DFT results

TiAl3-type TaPd3 was studied in DFT (r2SCAN), where its modulus of rigidity equals 93 GPa and its E-modulus equals 245 GPa.

Within DFT (r2SCAN), Sc2FeRh5B2 in P4/mbm is found to have a modulus of rigidity of 103 GPa, an E-modulus of 266 GPa, a lateral contraction ratio ν of 0.29, a mass per unit volume of 8.65 g/cm³, a bulk modulus (K) of 213 GPa and a universal anisotropy of 0.06.

MoN (molybdenum mononitride) in Pm-3m was studied in DFT (r2SCAN), where its modulus of rigidity equals 208 GPa and its E-modulus equals 516 GPa. In experiments on MoN (P63mc), the shear modulus is 190 GPa (ultrasonic sound velocities).

Pt6ZnIn in P4/mmm was studied in DFT (r2SCAN), where its modulus of rigidity equals 70.4 GPa, its E-modulus equals 191 GPa, its lateral contraction ratio ν equals 0.36, its mass per unit volume equals 18.1 g/cm³, its bulk modulus (K) equals 227 GPa and its universal anisotropy equals 0.57.

Within r²SCAN+U, Mg4NiO5 in I4/mmm is found to have a modulus of rigidity of 128 GPa and an E-modulus of 309 GPa.

Ba12PtAu6 in R-3 was studied in DFT (r2SCAN), where its modulus of rigidity equals 7.5 GPa, its E-modulus equals 20.0 GPa, its lateral contraction ratio ν equals 0.34, its mass per unit volume equals 6.08 g/cm³, its bulk modulus (K) equals 20.6 GPa and its universal anisotropy equals 0.62.

WReCo2B2 in Pmn21 was studied in DFT (r2SCAN), where its modulus of rigidity equals 199 GPa and its E-modulus equals 504 GPa.

Within DFT (r2SCAN), Zr4ZnP in P4/mcc is found to have a modulus of rigidity of 64.7 GPa, an E-modulus of 165 GPa, a lateral contraction ratio ν of 0.27, a mass per unit volume of 6.63 g/cm³, a bulk modulus (K) of 121 GPa and a universal anisotropy of 0.47.

Within DFT (r2SCAN), ScAg2Sn in P4/mmm is found to have a modulus of rigidity of 35.2 GPa, an E-modulus of 93.0 GPa, a lateral contraction ratio ν of 0.32, a mass per unit volume of 7.92 g/cm³, a bulk modulus (K) of 86.2 GPa and a universal anisotropy of 0.31.

Mn6Ga2N in P4/mmm was studied in DFT (r2SCAN), where its modulus of rigidity equals 60 GPa and its E-modulus equals 146 GPa.

Within DFT (r2SCAN), Hf3ZrC2Se2 in P3m1 is found to have a modulus of rigidity of 118 GPa, an E-modulus of 286 GPa, a lateral contraction ratio ν of 0.21, a mass per unit volume of 10.5 g/cm³, a bulk modulus (K) of 166 GPa and a universal anisotropy of 0.05.

Within r²SCAN+rVV10, SbSiTe3 in R-3 is found to have a modulus of rigidity of 14 GPa and an E-modulus of 35 GPa.

Within DFT (r2SCAN), CaZn6Ga6 in Immm is found to have a modulus of rigidity of 16.0 GPa, an E-modulus of 44.5 GPa, a lateral contraction ratio ν of 0.39, a mass per unit volume of 6.49 g/cm³, a bulk modulus (K) of 68.7 GPa and a universal anisotropy of 0.49.

Ag3Au4In2 in C2/m was studied in DFT (r2SCAN), where its modulus of rigidity equals 19.2 GPa, its E-modulus equals 54.6 GPa, its lateral contraction ratio ν equals 0.42, its mass per unit volume equals 13.6 g/cm³, its bulk modulus (K) equals 112 GPa and its universal anisotropy equals 2.4.

Within r²SCAN+rVV10, C11H18N2O2 in P-1 is found to have a modulus of rigidity of 6.7 GPa, an E-modulus of 16.9 GPa, a lateral contraction ratio ν of 0.27, a mass per unit volume of 1.34 g/cm³, a bulk modulus (K) of 11.7 GPa and a universal anisotropy of 1.9.

La3Al2O7 in I4/mmm was studied in DFT (r2SCAN), where its modulus of rigidity equals 107.3 GPa and its E-modulus equals 271 GPa.

Within r²SCAN+U, Mg3VO4 in P2/c is found to have a modulus of rigidity of 127 GPa, an E-modulus of 306 GPa, a lateral contraction ratio ν of 0.20, a mass per unit volume of 4.11 g/cm³, a bulk modulus (K) of 171 GPa and a universal anisotropy of 0.00.

Within DFT (r2SCAN), Ga24OsB7N32 in P1 is found to have a modulus of rigidity of 114 GPa and an E-modulus of 287 GPa.

Y3AgGeS7 in P63 was studied in DFT (r2SCAN), where its modulus of rigidity equals 31.2 GPa, its E-modulus equals 81.2 GPa, its lateral contraction ratio ν equals 0.30, its mass per unit volume equals 4.44 g/cm³, its bulk modulus (K) equals 67.0 GPa and its universal anisotropy equals 0.78.

Within DFT (r2SCAN), Ca2Pd6ZnB in R-3m is found to have a modulus of rigidity of 40.1 GPa, an E-modulus of 107 GPa, a lateral contraction ratio ν of 0.33, a mass per unit volume of 7.48 g/cm³, a bulk modulus (K) of 106 GPa and a universal anisotropy of 0.85.

Within DFT (r2SCAN), PdCu4Si in C2/m is found to have a modulus of rigidity of 41.8 GPa, an E-modulus of 116 GPa, a lateral contraction ratio ν of 0.39, a mass per unit volume of 8.82 g/cm³, a bulk modulus (K) of 168 GPa and a universal anisotropy of 8.3.

VFeP in Pnma was studied in DFT (r2SCAN), where its modulus of rigidity equals 138 GPa, its E-modulus equals 345 GPa, its lateral contraction ratio ν equals 0.25, its mass per unit volume equals 6.77 g/cm³, its bulk modulus (K) equals 225 GPa and its universal anisotropy equals 0.29.

Within r²SCAN+U, Sr2Cu(BO3)2 in P21/c is found to have a modulus of rigidity of 33 GPa and an E-modulus of 88 GPa.

Within r²SCAN+U, MnPdPt2O6 in Cmmm is found to have a modulus of rigidity of 72 GPa and an E-modulus of 194 GPa.

Within DFT (r2SCAN), K7Th6F31 in R3 is found to have a modulus of rigidity of 22 GPa and an E-modulus of 56 GPa.

Zr2MnZn in P4/mmm was studied in DFT (r2SCAN), where its modulus of rigidity equals 40.7 GPa, its E-modulus equals 107 GPa, its lateral contraction ratio ν equals 0.31, its mass per unit volume equals 6.75 g/cm³, its bulk modulus (K) equals 92.4 GPa and its universal anisotropy equals 1.4.

Cs2NaCrH6 in P-3m1 was studied in DFT (r2SCAN), where its modulus of rigidity equals 7.3 GPa, its E-modulus equals 18.0 GPa, its lateral contraction ratio ν equals 0.24, its mass per unit volume equals 2.94 g/cm³, its bulk modulus (K) equals 11.6 GPa and its universal anisotropy equals 2.9.

NbCoIr2 in Cmcm was studied in DFT (r2SCAN), where its modulus of rigidity equals 142 GPa, its E-modulus equals 365 GPa, its lateral contraction ratio ν equals 0.28, its mass per unit volume equals 15.8 g/cm³, its bulk modulus (K) equals 276 GPa and its universal anisotropy equals 0.12.

RuRh5Pt2 in I4/mmm was studied in DFT (r2SCAN), where its modulus of rigidity equals 149 GPa, its E-modulus equals 380 GPa, its lateral contraction ratio ν equals 0.28, its mass per unit volume equals 14.8 g/cm³, its bulk modulus (K) equals 285 GPa and its universal anisotropy equals 0.23.

LaTiBi3 in Pbcm was studied in r²SCAN+rVV10, where its modulus of rigidity equals 38 GPa and its E-modulus equals 94 GPa.

Within DFT (r2SCAN), vaterite-type yttrium orthoborate in C2/c is found to have a modulus of rigidity of 102 GPa, an E-modulus of 257 GPa, a lateral contraction ratio ν of 0.26, a mass per unit volume of 4.50 g/cm³, a bulk modulus (K) of 174 GPa and a universal anisotropy of 0.18. In experiments on it, the bulk modulus is 164 GPa (monoclinic pseudo-vaterite, high-pressure powder XRD).

Within DFT (r2SCAN), Hf2MnZn in P4/mmm is found to have a modulus of rigidity of 69.4 GPa, an E-modulus of 179 GPa, a lateral contraction ratio ν of 0.29, a mass per unit volume of 11.8 g/cm³, a bulk modulus (K) of 142 GPa and a universal anisotropy of 0.16.